Computed values

Crystal	Space group	System	Method	Remark	ω_max(Γ) [1/cm]	observed
Na3MoO3F3	R3	-3% biaxial strain parallel to (0001)	DFT-PBEsol	without LO-TO splitting	912	-
α-Na3PO4	P-421c	-	DFT-r2SCAN	without LO-TO splitting	1099	-
WOF4	I4	-	r2SCAN+rVV10	without LO-TO splitting	895	-
AgGaGeSe4	I-4	ε_[100] = -1.2%, uniaxial	DFT-PBEsol	without LO-TO splitting	274	-
Ti2Sn3O10	Cmm2	-	DFT-r2SCAN	without LO-TO splitting	780	-
CaPbF6	Fm-3m	-	DFT-r2SCAN	has imaginary modes; without LO-TO splitting	580	-
LaNb2O6Cl	Pnma	-	DFT-r2SCAN	has imaginary modes; without LO-TO splitting	907	-
CsKPdC2	P3m1	at the lattice parameters of RbKPdC2	DFT-r2SCAN	without LO-TO splitting	1885	-
L12 CrPt3	-	+2.25% (110) biaxial strain, out-of-plane dimension fixed	DFT-PBEsol	without LO-TO splitting	189	-
Co2N	Pnnm	-	PET-OMAD-S (machine-learned potential)	without LO-TO splitting	648	-
Ti2Co7	C2/m	-	MACE-MPA-0 (machine-learned potential)	without LO-TO splitting	377	-
ordered In0.125Ga0.375Al0.5As	R3m	-	DFT-r2SCAN	without LO-TO splitting	387	-
Ho2CoIn8	P4/mmm	-	DFT-r2SCAN	without LO-TO splitting	196	-
Si2GeSn	Pmm2	+4.5% biaxial strain in the (001) plane, other dimensions held	GFN1-xTB (tight binding)	without LO-TO splitting	363	-
CrB-type YGe	Cmcm	+1.6% biaxial strain in the (001) plane, other dimensions held	DFT-HSE06	without LO-TO splitting	202	-
MgV2O5	Cmcm	-	r2SCAN+U	without LO-TO splitting	1023	highest zone-centre phonon 1002 cm⁻¹ (Raman scattering)
Au2ZnSnTe4	I-4	at the lattice parameters of Au2ZnGeTe4	DFT-PBEsol	without LO-TO splitting	194	-
NaLi2YSb2	P-3m1	-	MACE-MPA-0 (machine-learned potential)	without LO-TO splitting	351	-
MnRu2Sb	Fm-3m	-	DFT-PBEsol	without LO-TO splitting	227	-
K3Zn2F7	I4/mmm	-	DFT-r2SCAN	without LO-TO splitting	437	-
CsNbO3	P4mm	-	MACE-MPA-0 (machine-learned potential)	without LO-TO splitting	812	-
Nb3Al5As	C2	-	DFT-r2SCAN	without LO-TO splitting	365	-
Cs3SO4Br	P-43m	-	DFT-r2SCAN	without LO-TO splitting	1044	-
YLuCu2Te4	P2/m	-	DFT-r2SCAN	without LO-TO splitting	176	-